Calculated properties

Crystal & Space group & Case & Theory & Remark & Result & experiment \\
\hline
PbGe(PO4)2 & No. 15 & holes & HSE06 with spin–orbit coupling & - & peak thermoelectric power factor per relaxation time at 300 K 9.7 ×10¹⁰ W/(m K² s); peak thermoelectric power factor per relaxation time at 600 K 15 ×10¹⁰ W/(m K² s); peak thermoelectric power factor per relaxation time at 900 K 18 ×10¹⁰ W/(m K² s) & - \\
GdScO3 & R-3c & - & DFT-r2SCAN & - & Néel temperature 5.3 K; molecular-field ordering temperature 6.9 K; Curie–Weiss temperature -4.6 K; energy span of the magnon dispersion 0.55 meV; speed of the fastest magnons 0.19 km s⁻¹; minimum spin-wave velocity 0.15 km s⁻¹ & GdScO3 (Pnma): Néel temperature = 2.6 K (by magnetisation and heat capacity, on a single crystal), Curie-Weiss temperature = -6 K (approximate, Curie-Weiss fit 1.2-80 K, magnetic susceptibility) \\
Ni6AlSi & No. 123 & - & DFT-r2SCAN & - & decomposition energy ΔEd (compound minus competing phases) 3 meV atom⁻¹; electronic DOS g(EF) 0.65 per eV per atom & - \\
AgSeS2O8 & No. 12 & - & r2SCAN+rVV10 & - & 44 component of the elastic stiffness tensor in Voigt notation 25.6 GPa; 55 component of the elastic stiffness tensor in Voigt notation 7.4 GPa; 66 component of the elastic stiffness tensor in Voigt notation 7.2 GPa; 15 component of the elastic stiffness tensor in Voigt notation 6.3 GPa; 25 component of the elastic stiffness tensor in Voigt notation 6.6 GPa; 35 component of the elastic stiffness tensor in Voigt notation 1.8 GPa & - \\
Tl(NH3)2F & C2/c & - & r2SCAN with spin–orbit coupling & - & hole-band spin splitting 0.00 meV; coefficient α of the SOC-induced valence-band spin splitting 0.00 eV Å; conduction-band spin splitting 0.00 meV; linear spin-splitting coefficient of the conduction band 0.00 eV Å & - \\
LaAuAsO & No. 129 & - & DFT-r2SCAN & - & bare plasma frequency ωpl 2.75 eV; square root of the mean-square Fermi velocity 3.00 ×10⁵ m/s; product of electrical resistivity ρ and carrier mean free path λ 20.9 ×10⁻¹⁶ Ω m²; ħω_p,min 1.78 eV; maximum plasma frequency 3.13 eV; resistivity–mean free path product along the best axis 16.6 ×10⁻¹⁶ Ω m² & - \\
K2MgV2O7 & No. 136 & - & DFT-r2SCAN & - & G 17.8 GPa; modulus of elasticity 46.5 GPa; Poisson's ratio (μ) 0.31; density ρ 2.64 g/cm³; bulk modulus 39.1 GPa; universal elastic anisotropy (AU) 0.57 & - \\
Cs2Np2PuTe6 & No. 12 & - & r2SCAN+rVV10 & - & magnitude of the spin contribution to the neptunium magnetic moment in the presence of SOC 3.53 Bohr magnetons; magnitude of the spin contribution to the plutonium magnetic moment in the presence of SOC 4.59 Bohr magnetons; total spin magnetization with SOC 11.66 μB per formula unit & - \\
Hf2Sn2S5Se3 & No. 156 & neutral native Hf interstitial (Hf_i), 48-atom cell, from the pure elements & DFT (LDA) & doubtful: it includes the strain energy of another functional's geometry & formation enthalpy -1.93 eV & - \\
LaCrFe11 & No. 44 & - & DFT-r2SCAN & - & volume 13.8 Å^3/atom & - \\
Sc2C3N6 & No. 12 & - & MN12-SX & - & calculated smallest valence-to-conduction band gap at the same k-point 3.246 eV & - \\
Pd8GaSn2 & Immm & - & DFT-r2SCAN & - & interband ε2 averaged over 800–2500 nm 37 & - \\
A15 vanadium-gallium & No. 223 & - & rVV10 & - & DOS near EF (about ±0.2 eV) 1.858 states/eV per atom; electron spin polarization in an energy window around EF -2.14 % & - \\
Ta3W & No. 8 & - & DFT-r2SCAN & - & 44 component of the elastic stiffness tensor in Voigt notation 66.7 GPa; 55 component of the elastic stiffness tensor in Voigt notation 65.8 GPa; 66 component of the elastic stiffness tensor in Voigt notation 69.7 GPa; 15 component of the elastic stiffness tensor in Voigt notation 0.2 GPa; 25 component of the elastic stiffness tensor in Voigt notation 0.8 GPa; 35 component of the elastic stiffness tensor in Voigt notation 0.2 GPa & - \\
LiTl & No. 64 & - & DFT-r2SCAN & - & density ρ 7.88 g/cm³ & - \\
H8Ni3P2O12 & No. 14 & - & DFT-PBEsol & - & compression modulus 93 GPa & - \\